{"formula": "cubic LuRu", "sg": "Pm-3m", "lab value": "volume = 18.45 Å³/atom (diffraction)", "xc": "PBE", "V/N [Å³/atom]": 18.6}
{"formula": "rhombohedral CaHfO3", "sg": "R-3", "xc": "HSE06", "V/N [Å³/atom]": 13.5}
{"formula": "tetragonal Li7Zr2Tl3", "sg": "I4/mmm", "xc": "r2SCAN", "V/N [Å³/atom]": 17.5}
{"formula": "orthorhombic NaLiAg2O2", "sg": "Ibam", "xc": "r2SCAN", "V/N [Å³/atom]": 13.6}
{"formula": "ZnTe", "sg": "F-43m", "case": "+1.6% biaxial strain in the (001) plane", "lab value": "unstrained ZnTe (F-43m): volume = 28.22 Å³/atom (diffraction)", "xc": "PBEsol", "V/N [Å³/atom]": 28.2}
{"formula": "Li3MgPd2Si2", "sg": "P-4m2", "xc": "r2SCAN", "V/N [Å³/atom]": 13.6}
{"formula": "orthorhombic BaY3O5", "sg": "Cmcm", "xc": "PBE", "V/N [Å³/atom]": 15.7}
{"formula": "tetragonal MgHgS2", "sg": "P-4m2", "xc": "revPBE+D3(BJ)", "V/N [Å³/atom]": 23.7}
{"formula": "ReSi", "sg": "P213", "lab value": "volume = 13.61 Å³/atom (diffraction)", "xc": "PET-OMAD-S (machine-learned potential)", "V/N [Å³/atom]": 13.5}
{"formula": "Cs3Ag3Sb2", "sg": "R-3m", "xc": "r2SCAN+rVV10", "V/N [Å³/atom]": 36.2}
{"formula": "tetragonal Cd2TeSe", "sg": "P-4m2", "xc": "PET-OMAD-S (machine-learned potential)", "V/N [Å³/atom]": 31.1}
{"formula": "monoclinic CrTiF5", "sg": "C2/c", "xc": "r2SCAN+rVV10", "V/N [Å³/atom]": 13.3}